AgCu2Se2 in P-421m by DFT-r2SCAN → fraction of incident solar radiation absorbed by a flat surface 66 %, visible light transmittance of a film 200 nm thick 9 %, reflectance at 633 nm 13 %, plasmonic quality factor −ε1/ε2 at 633 nm 0.00, absolute reflectance anisotropy between polarizations at 633 nm 0 points
ordered Hf0.5Zr0.5 in Pmma by DFT-PBEsol → electron-phonon resistivity at 300 K 38 uOhm cm
Ti2RuCu in P4mm by DFT-PBE → electronic DOS in a window of about ±0.2 eV centered on the Fermi energy 0.961 states/eV per atom, Fermi-surface average of vF 2.668 10⁵ m/s
ScZrI4 in Cm by r²SCAN+rVV10 → calculated density 5.40 g/cc, decomposition energy (negative if stable) 61 meV per atom, cohesive energy of the solid 3.83 eV atom⁻¹
perovskite-type RbNbO3 in Amm2 by MACE-MPA-0 (machine-learned potential) → average volume per atom 15 Å^3/atom [measured: volume 13.63 Å³/atom (300 K, diffraction)]
BaMgAsH in P3m1 by r²SCAN, of the electrons alone, at long wavelengths → index of refraction 2.680, refractive index anisotropy (Δn) 0.090
delta-GaSe, 2D sheet, 2-layer slab by rev-vdW-DF2 → cleavage energy 0.3 J m-2
Pr2Pt8B in P-6m2 by r²SCAN+rVV10 → maximum plasma frequency over all directions 4.01 eV, difference between the maximum and minimum plasma frequencies 0.95 eV
PbZnS2 in P-4m2 by PET-OMat-S (machine-learned potential) → E_f -0.5 eV atom⁻¹
PbSbF9 in C2/c by DFT-r2SCAN → computed band gap 2.9 eV
RbMnH3 in P63/mmc by r²SCAN+rVV10 → calculated density 3.39 g/cc, cohesive energy of the solid 2.44 eV atom⁻¹
ordered In0.5Al0.5P in P3m1, using the GaAlP2 cell parameters by DFT-PBEsol (remark: doubtful) → minimum optical phonon frequency ω_min at the Γ point (imaginary modes negative) 43.79 cm^-1